BiSnAsTe (P-3m1) was studied in vdW-DF3-opt2, where its mean atomic volume equals 30.3 Å^3/atom.

K2Cu4Te3 (P-62m) was studied in r2SCAN+rVV10, where its mean atomic volume equals 28.7 Å^3/atom.

Experiment gives GaCuSe2 (I-42d) a volume of 21.76 Å³/atom (293 K, diffraction). chalcopyrite GaCuSe2 was studied in PET-OMAD-S (machine-learned potential), where its mean atomic volume equals 21.5 Å^3/atom.

Ti2In2Ba4O11 (Amm2) was studied in HSE06 hybrid DFT, where its mean atomic volume equals 15.2 Å^3/atom.

B2NP (Amm2) (-1.5% strain applied along the [100] axis) was studied in GFN1-xTB (tight binding), where its mean atomic volume equals 10.6 Å^3/atom.

Experimentally, GaAs (F-43m) at ambient pressure has a volume of 22.59 Å³/atom (diffraction). Within DFT (PBE), zinc-blende GaAs (F-43m) (at 2 GPa) is found to have a mean atomic volume of 23.0 Å^3/atom.

AlGaP2 (P-4m2) (biaxially strained by -1% in the (001) plane) was studied in WC, where its mean atomic volume equals 20.4 Å^3/atom.

Cu3Cs3P2 (R-3m) was studied in r2SCAN meta-GGA, where its mean atomic volume equals 28.9 Å^3/atom.

Within DFT (PBE), Ru2YSi2 (I4/mmm) is found to have a mean atomic volume of 16.8 Å^3/atom.

As measured, AuYGe (P63mc) has a volume of 20.52 Å³/atom (diffraction). AuYGe (P6_3mc) was studied in r2SCAN meta-GGA, where its mean atomic volume equals 20.9 Å^3/atom.

W2ScCsO8 (P-3m1) was studied in r2SCAN meta-GGA, where its mean atomic volume equals 20.0 Å^3/atom.

Measurements on ZnGeP2 (I-42d) find a volume of 20.05 Å³/atom (diffraction). ZnGeP2 (Pmc21) was studied in r2SCAN meta-GGA, where its mean atomic volume equals 19.9 Å^3/atom.

Within r2SCAN meta-GGA, FeB-type CuY is found to have a mean atomic volume of 21.5 Å^3/atom.

When SiC (F-43m) at ambient pressure is measured, the volume is 10.35 Å³/atom (diffraction). Within AM05, 3C-SiC (F-43m) (at 5 GPa) is found to have a mean atomic volume of 10.1 Å^3/atom.

Measurements on KCuSe (P63/mmc) find a volume of 24.06 Å³/atom (diffraction). Within DFT (PBE), KCuSe (P63/mmc) is found to have a mean atomic volume of 25.1 Å^3/atom.

NaYPO4F (C2/m) was studied in r2SCAN meta-GGA, where its mean atomic volume equals 12.0 Å^3/atom.

Within r2SCAN meta-GGA, Ti2Mg2C (R-3m) is found to have a mean atomic volume of 16.7 Å^3/atom.

YRh3Ga2 (Imma) was studied in r2SCAN meta-GGA, where its mean atomic volume equals 16.8 Å^3/atom.

GaInTl2Te4 (I-42m) was studied in r2SCAN+rVV10, where its mean atomic volume equals 31.8 Å^3/atom.

Ag4BaAs2 (Cmmm) (ISPIN = 1) was studied in r2SCAN meta-GGA, where its mean atomic volume equals 21.8 Å^3/atom.

Within DFT (PBEsol), KNa (Pm-3m) is found to have a mean atomic volume of 52.0 Å^3/atom.

NiSiP2 (P-4m2) was studied in r2SCAN meta-GGA, where its mean atomic volume equals 16.7 Å^3/atom.

Mn3NiLi2O8 (R-3m) was studied in r2SCAN+rVV10, where its mean atomic volume equals 9.6 Å^3/atom.

In experiments on PtGe (Pnma), the volume is 16.14 Å³/atom (diffraction). Within PET-OMAD-S (machine-learned potential), PtGe (P6_3mc) is found to have a mean atomic volume of 17.0 Å^3/atom.